Computed values

Compound & Symmetry & Functional & Remark & Bulk modulus B_0 [GPa] & measured \\
\hline
tetragonal CrGaNiO4 & P4_122 & r2SCAN+U & - & 214 & - \\
monoclinic CuSrSbTe3 & P2_1/m & r2SCAN+rVV10 & - & 38 & - \\
monoclinic Pd4CrTi & C2/m & MACE-MPA-0 (machine-learned potential) & not the ground state & 146 & - \\
tetragonal SnAgRb & I4/mmm & r2SCAN meta-GGA & - & 22 & - \\
tetragonal Au2PdSc3 & P4/mmm & r2SCAN meta-GGA & - & 118 & - \\
tetragonal AlGa6Y & P4/mmm & r2SCAN meta-GGA & - & 68 & - \\
Ag4HgI6 & Cc & r2SCAN meta-GGA & - & 18 & - \\
cubic GaLiC4N4 & P-43m & DFT (PBEsol) & - & 25 & - \\
tetragonal Co5TaSc4 & P4/mmm & r2SCAN meta-GGA & - & 118 & - \\
trigonal ZrHg3S2F6 & P-3m1 & r2SCAN meta-GGA & - & 32 & - \\
Sc4AgAl12 & Im-3m & r2SCAN meta-GGA & - & 92 & - \\
Zr2Te3 & C2/m & r2SCAN meta-GGA & - & 52 & - \\
tetragonal Al2NiMn & P4/mmm & r2SCAN meta-GGA & - & 126 & - \\
orthorhombic SnZnCs2S4 & Fddd & r2SCAN+rVV10 & - & 17 & - \\
rhombohedral Mg3Si9B36C & R3m & r2SCAN meta-GGA & - & 168 & - \\
Sr2LaWO6 & P-1 & r2SCAN+U & - & 129 & - \\
tetragonal NiCaSr2Ba & P4/mmm & r2SCAN meta-GGA & - & 19 & - \\
monoclinic Pd8Fe3 & C2/m & r2SCAN meta-GGA & - & 184 & - \\
Y2ScAs2 & P4/mbm & r2SCAN meta-GGA & - & 83 & - \\
1T-PtS2 & - & r2SCAN+D4 & - & 47 & - \\
trigonal Mo4Nb3Ti2 & P-3m1 & r2SCAN meta-GGA & - & 193 & - \\
monoclinic ZrO2 & P2_1/c & r2SCAN meta-GGA & - & 189 & bulk modulus 159 GPa (powder, 298 K, synchrotron X-ray diffraction under hydrostatic pressure) \\
tetragonal ordered Cd0.6Zn0.4Te & I-4m2 & Stillinger-Weber (force field) & - & 47 & - \\
Pd9Ge2Bi & P4/mmm & r2SCAN meta-GGA & - & 162 & - \\
monoclinic Zn4Pd2Sr3 & C2/m & r2SCAN meta-GGA & - & 47 & - \\
orthorhombic BiPrSe3 & Cmcm & PET-OMat-S (machine-learned potential) & - & 58 & - \\
hexagonal Al9Mn3Nb & P6_3/mmc & r2SCAN meta-GGA & - & 104 & - \\
BaY2Te4 & Cm & r2SCAN+rVV10 & - & 32 & - \\
ScGaAl3N5 & Imm2 & DFT (PBEsol) & - & 185 & - \\
tetragonal MoTi4 & I4/m & DFT (PBEsol) & - & 128 & - \\
tetragonal ZnPd2MgCa & I-4m2 & DFT (PBEsol) & - & 76 & - \\
rhombohedral RuFe3Sc2 & R-3m & r2SCAN meta-GGA & - & 134 & - \\